{"compound": "Zn4Cu2Rh", "space_group": "I4/mmm, #139", "system": "lattice fixed to that of RhPt2Zn4", "method": "PBEsol+DMFT", "linear specific heat coefficient γ [mJ/(mol K²)]": 4.802}
{"compound": "Sr2AuNpS5", "space_group": "Cmc21", "method": "DFT-r2SCAN", "distance to the convex hull [meV/atom]": 77, "cohesive energy (E_coh) [eV/atom]": 4.59, "density of states at the Fermi energy [per eV per atom]": 0.23, "bare Sommerfeld coefficient [mJ/(mol K²)]": 4.95, "ρ [g/cc]": 5.88, "energy of formation including the spin-orbit interaction [eV/atom]": -1.648}
{"compound": "InCuSe2", "space_group": "R3m, #160", "method": "PET-OMAD-S (machine-learned potential)", "minimum optical phonon frequency ω_min at the Γ point (imaginary modes negative) [1/cm]": 31.87, "directionally averaged linear coefficient of thermal expansion (CTE) at room temperature [ppm/K]": 8.144, "Grüneisen parameter at room temperature": 0.819, "CP(T = 300 K) [J/(mol K)]": 96.40, "S(298.15 K) [J/(mol K)]": 162.72, "experimental value": "InCuSe2 (I-42d): standard entropy = 158.2 J/(mol K) (298.15 K, adiabatic calorimetry); InCuSe2 (chalcopyrite, I-42d): linear thermal expansion coefficient = 6.6 10⁻⁶/K (300 K)"}
{"compound": "Zn4Ca", "space_group": "Cmcm, #63", "method": "DFT-r2SCAN", "distance to the convex hull [meV/atom]": 25, "cohesive energy (E_coh) [eV/atom]": 1.84, "density of states at the Fermi energy [per eV per atom]": 0.49, "bare Sommerfeld coefficient [mJ/(mol K²)]": 5.75, "ρ [g/cc]": 5.40}
{"compound": "Fe2LaC2", "space_group": "I4/mmm, #139", "system": "(001) plane strained biaxially by +1.5%", "method": "PBEsol+DMFT", "linear specific heat coefficient γ [mJ/(mol K²)]": 7.825}
{"compound": "AlCr5", "space_group": "P4/mmm, #123", "method": "PBEsol+DMFT", "linear specific heat coefficient γ [mJ/(mol K²)]": 34.836}
{"compound": "Ga8Ir2Mn", "space_group": "C2/m, #12", "method": "DFT-r2SCAN", "distance to the convex hull [meV/atom]": 102, "cohesive energy (E_coh) [eV/atom]": 3.90, "density of states at the Fermi energy [per eV per atom]": 0.24, "bare Sommerfeld coefficient [mJ/(mol K²)]": 6.2, "ρ [g/cc]": 8.47, "energy of formation including the spin-orbit interaction [eV/atom]": -0.240}
{"compound": "La5As4Se", "space_group": "I4/mmm, #139", "method": "r2SCAN+rVV10", "distance to the convex hull [meV/atom]": 12, "cohesive energy (E_coh) [eV/atom]": 5.56, "density of states at the Fermi energy [per eV per atom]": 0.22, "bare Sommerfeld coefficient [mJ/(mol K²)]": 5.1, "ρ [g/cc]": 6.11}
{"compound": "La8Zn2Ga", "space_group": "C2/m", "method": "DFT-r2SCAN", "distance to the convex hull [meV/atom]": 28, "cohesive energy (E_coh) [eV/atom]": 3.63, "density of states at the Fermi energy [per eV per atom]": 0.96, "bare Sommerfeld coefficient [mJ/(mol K²)]": 24.9, "ρ [g/cc]": 6.41}
{"compound": "chalcopyrite CdSiAs2", "space_group": "I-42d", "method": "DFT-PBEsol", "directionally averaged linear coefficient of thermal expansion (CTE) at room temperature [ppm/K]": 4.677, "Grüneisen parameter at room temperature": 0.594, "CP(T = 300 K) [J/(mol K)]": 91.24, "S(298.15 K) [J/(mol K)]": 135.64, "experimental value": "standard entropy = 150.8 J/(mol K)"}
{"compound": "ZnCo2Si", "space_group": "Fm-3m, #225", "method": "PBEsol+DMFT", "linear specific heat coefficient γ [mJ/(mol K²)]": 7.040}
{"compound": "Sc2MoO6", "space_group": "P321", "method": "a learned potential, harmonic, on a structure that the potential relaxed and DFT didn't", "edge ratio ν_high/ν_low of the lowest-lying vibrational band gap predicted by an ML potential (1 for a gapless spectrum)": 1, "vibrational zero-point energy calculated with a machine learning force field [meV/atom]": 72.1, "vibrational entropy at 298 K from a machine-learning potential [J/(mol K)]": 153.9}
{"compound": "Hf2VSe4Te2", "space_group": "C2/m", "system": "at 3 GPa", "method": "PBEsol+DMFT", "linear specific heat coefficient γ [mJ/(mol K²)]": 52.083}
{"compound": "PtCuBa2O6", "space_group": "P-3m1, #164", "method": "DFT-r2SCAN", "distance to the convex hull [meV/atom]": 58, "cohesive energy (E_coh) [eV/atom]": 4.70, "density of states at the Fermi energy [per eV per atom]": 0.31, "bare Sommerfeld coefficient [mJ/(mol K²)]": 7.3, "ρ [g/cc]": 7.27, "energy of formation including the spin-orbit interaction [eV/atom]": -1.642}
{"compound": "Ga2Fe4VTa", "space_group": "I4/mmm, #139", "method": "PBEsol+DMFT", "linear specific heat coefficient γ [mJ/(mol K²)]": 6.240}
{"compound": "Fe5WNb2B2", "space_group": "P4/mbm, #127", "method": "DFT-r2SCAN", "distance to the convex hull [meV/atom]": 186, "cohesive energy (E_coh) [eV/atom]": 5.81, "density of states at the Fermi energy [per eV per atom]": 0.49, "bare Sommerfeld coefficient [mJ/(mol K²)]": 11.6, "ρ [g/cc]": 9.80, "energy of formation including the spin-orbit interaction [eV/atom]": -0.156}
{"compound": "ZnNiY2C", "space_group": "P4/mmm, #123", "method": "DFT-r2SCAN", "distance to the convex hull [meV/atom]": 76, "cohesive energy (E_coh) [eV/atom]": 4.77, "density of states at the Fermi energy [per eV per atom]": 0.75, "bare Sommerfeld coefficient [mJ/(mol K²)]": 8.85, "ρ [g/cc]": 5.76}
{"compound": "ZnPtLaCa", "space_group": "Amm2, #38", "method": "DFT-r2SCAN", "distance to the convex hull [meV/atom]": 16, "cohesive energy (E_coh) [eV/atom]": 4.06, "density of states at the Fermi energy [per eV per atom]": 0.55, "bare Sommerfeld coefficient [mJ/(mol K²)]": 5.16, "ρ [g/cc]": 7.20, "energy of formation including the spin-orbit interaction [eV/atom]": -0.748}
{"compound": "Sn2AgBaSe6", "space_group": "C2/c, #15", "method": "r2SCAN+rVV10", "distance to the convex hull [meV/atom]": 100, "cohesive energy (E_coh) [eV/atom]": 3.55, "density of states at the Fermi energy [per eV per atom]": 0.30, "bare Sommerfeld coefficient [mJ/(mol K²)]": 7.0, "ρ [g/cc]": 5.43, "energy of formation including the spin-orbit interaction [eV/atom]": -0.698}
{"compound": "a-Si0.65B0.35O1.825", "method": "r2SCAN+rVV10", "remark": "a learned potential made the glass", "vibrational entropy at room temperature [k_B per atom]": 1.67, "energy of zero-point motion [meV/atom]": 113}
{"compound": "Ru6TiSc5", "space_group": "Immm, #71", "method": "DFT-r2SCAN", "distance to the convex hull [meV/atom]": 7, "cohesive energy (E_coh) [eV/atom]": 5.82, "density of states at the Fermi energy [per eV per atom]": 0.66, "bare Sommerfeld coefficient [mJ/(mol K²)]": 18.6, "ρ [g/cc]": 7.64}
{"compound": "VTe2", "space_group": "P63mc", "system": "+1.5% biaxial strain in the (0001) plane", "method": "PBEsol+DMFT", "linear specific heat coefficient γ [mJ/(mol K²)]": 16.497}
{"compound": "Sn2Co", "space_group": "I4/mcm, #140", "method": "PBEsol+DMFT", "linear specific heat coefficient γ [mJ/(mol K²)]": 4.953}
{"compound": "InSc2Se", "space_group": "R3m, #160", "method": "DFT-r2SCAN", "distance to the convex hull [meV/atom]": 111, "cohesive energy (E_coh) [eV/atom]": 4.33, "density of states at the Fermi energy [per eV per atom]": 0.56, "bare Sommerfeld coefficient [mJ/(mol K²)]": 5.32, "ρ [g/cc]": 5.22}